Calculated properties

Formula; Space group; System; Theory; Remark; Result; experiment
CsH6IrPb; P3m1; lattice parameters set to RbPbIrH6 values; r2SCAN meta-GGA; -; calculated energy gap 2.47 eV; -
PtSc2Sn; P4/mmm; -; r2SCAN meta-GGA; -; "Sc–Pt nearest-neighbor distance 2.84 Å; Sc–Sn nearest-neighbor distance 3.15 Å"; -
amorphous Ge27Si24Se26Te23; -; -; r²SCAN+rVV10; a learned potential made the glass; density 4.37 g cm⁻³; -
Ge3PbTe4; R-3m; -; GGA-PBEsol; -; conduction-band effective mass 0.07 m₀; -
Ni2Sc4Tl5; P2/m; -; PBEsol+DMFT at 600 K with a fixed double counting; -; share of the density of states projected onto magnetic ions at the poorer gap edge in dynamical mean-field theory (0 if there is no gap or a wide band sets it) 0.00 %; -
Ag6Ga2Mg3; C2/m; -; r2SCAN meta-GGA; -; "number of 4d electrons per silver atom in filled states 9.8; Ag 4d-band center vs. EF (occupied states) -5.23 eV; number of 4s electrons per gallium atom in filled states 1.5; Ga 4s-band center vs. EF (occupied states) -6.42 eV; number of 4p electrons per gallium atom in filled states 3.0; Ga 4p-band center vs. EF (occupied states) -2.93 eV"; -
CaI2/HfS2 heterobilayer; -; -; r²SCAN+rVV10 with HSE06 band edges; -; CBO (CaI2 relative to HfS2) 2.46 eV; -
NbW2MoS8; Pmm2; +2.4% shear strain between [001] and [100]; r²SCAN+D3(BJ); -; "mean nearest-neighbour distance 2.405 Å; shortest center-to-vertex distance in the S coordination polyhedron 2.400 Å; maximum first-shell S–neighbour separation r_max 2.449 Å"; -
AlLiS4Zn2; Pc; -; r²SCAN+rVV10; -; cell volume per atom 19.4 Å³ per atom; -
GaRu3Y2; R-3m; -; r²SCAN + spin-orbit coupling; -; Y orbital moment for magnetization along the c axis -0.003 μB; -
Ca3Co2O12V3; C2/c; -; r²SCAN+U; -; "shear elastic modulus 55 GPa; Young modulus 144 GPa"; -
CaLiSb; Pnma; hydrogen interstitial defect; r²SCAN+rVV10, against HSE06's band edges; -; "depth ΔE of the deepest defect level from the closer of Ec and Ev 0.02 eV; position of the defect's donor level below E_CBM 1.15 eV; acceptor CTL w.r.t. VBM 0.02 eV; ΔE_form(H_i, q = +1) at the VBM 1.51 eV"; -
Na3AlS3; P21/c; -; r2SCAN meta-GGA; -; cell volume per atom 22.0 Å³ per atom; volume = 22.22 Å³/atom (diffraction)
Cu2P8Se3Br2; Pbcm; -; r²SCAN+rVV10; -; "average Bader volume per Cu atom 14.6 Å³; average Bader volume per P atom 20.9 Å³; average Bader volume per Se atom 30.6 Å³; average Bader volume per Br atom 34.9 Å³"; -
IrNbSe4; Pmn21; -; r²SCAN+rVV10 shifted to the HSE06 gap; -; "static refractive index n(0) 4.16; clamped-ion dielectric permittivity ε(∞) 17.3; refractive index at 589 nm 4.04; double refraction at long wavelengths 1.604; birefringence at a wavelength of 589 nm 0.896; E_onset (direct absorption, α = 1/μm) 0.58 eV"; -
CsGeRbS2Se; C2/m; -; HSE06 hybrid DFT; -; calculated energy gap 3.07 eV; -
Ba4Zr3Sn5O20; R-3m; -; r2SCAN meta-GGA; -; net magnetization 0.00 μ_B/atom; -
Au2Pt3; R-3m; -; r2SCAN meta-GGA; -; "number of 5d electrons per platinum atom in filled states 9.0; Pt 5d-band center vs. EF (occupied states) -2.93 eV; number of 5d electrons per gold atom in filled states 9.7; Au 5d-band center vs. EF (occupied states) -4.25 eV"; -
IrSn4; I41/acd; -; r2SCAN meta-GGA; -; "absorption cross section per particle volume (C_abs/V) for a small sphere immersed in water, 400 to 700 nm 10 μm²/μm³; absorption cross section per particle volume (C_abs/V) for a small sphere immersed in water, 700 to 1350 nm 4.1 μm²/μm³"; -
GaGeIr2La; P4/nmm; (100) slab, 6.3 Å thick layer; GGA-PBEsol; -; surface energy σ 1.54 J/m²; -
α-molybdenum trioxide; -; copper interstitial defect; HSE06 hybrid DFT; further charges may be stable; "charge-state transition level (3+/2+) referenced to the VBM 0.00 eV; charge-state transition level (3+/2+) under the CBM 3.54 eV; charge-state transition level (2+/+) referenced to the VBM 2.23 eV; charge-state transition level (2+/+) under the CBM 1.32 eV"; -
HfFe4Zn; F-43m; -; r2SCAN meta-GGA; -; density of states at the Fermi energy 1.26 per eV per atom; -
Cu2CdGeTe3S; Cm; F on S's site; r²SCAN+rVV10 with HSE06 band edges; -; "charge-state transition level (+/-) referenced to the VBM 0.33 eV; charge-state transition level (+/-) under the CBM 0.43 eV"; -
4H-SnSe2; P63mc; at 300 K; r²SCAN+rVV10; -; "grain-interior phonon thermal conductivity parallel to a at 100 nm grain size 6.6 W m⁻¹ K⁻¹; single-grain lattice thermal conductivity κl (b axis, 100 nm grain) 6.6 W m⁻¹ K⁻¹; phonon thermal conductivity in the c direction inside one 100 nm grain 0.64 W m⁻¹ K⁻¹"; -
BH4P; Pmn21; -; r²SCAN+rVV10; -; net magnetization 0.00 μ_B/atom; -
BaO5PdY2; P4/mbm; p-type carriers; r²SCAN + spin-orbit coupling; -; "(S²σ/τ)_max at T = 300 K 29 ×10¹⁰ W/(m K² s); (S²σ/τ)_max at T = 600 K 41 ×10¹⁰ W/(m K² s); (S²σ/τ)_max at T = 900 K 43 ×10¹⁰ W/(m K² s)"; -
AlRhTa; Imma; lattice parameters set to TaCuAl values; GGA-PBEsol; -; lowest ω_opt(Γ) (< 0 if imaginary) -60.47 1/cm; -
Mo16O44Y; P1; -; r²SCAN+U; -; "fully spin-polarised energy range at the top of the valence band 0.09 eV; opposite-spin CBM relative to the overall CBM 0.07 eV"; -
As4BeMgSn2; I-4; (100) slab, 11.6 Å thick layer; r²SCAN+D3(BJ); -; surface electron affinity (EA) 3.85 eV; -
Sc2GaC; P63/mmc; -; r2SCAN meta-GGA; -; "bare intraband plasma frequency ħω_p 3.84 eV; lowest principal unscreened plasma frequency 0.76 eV; lowest plasmon energy 13.06 eV; plasmonic quality factor −ε1/ε2 at 633 nm 0.10; solar absorptance of an opaque sample 47 %; visible light transmission (VLT) through a 10 nm film 37 %"; -
CuSbTe; C2/m; -; r²SCAN+rVV10; -; "reflectivity (450 nm) 48 %; reflectivity (550 nm) 47 %; reflectivity (633 nm) 44 %; reflectivity (650 nm) 43 %"; -
NiSb4SnTi10; I422; 119Sn Mössbauer spectroscopy; r2SCAN meta-GGA; -; "isomer shift at Sn nuclei (CaSnO3 or SnO2 standard) 1.62 mm/s; QS(Sn) -0.26 mm/s; Sn-site Vzz 3.10 ×10²¹ V/m²; EFG asymmetry parameter η at the Sn site 0.00"; -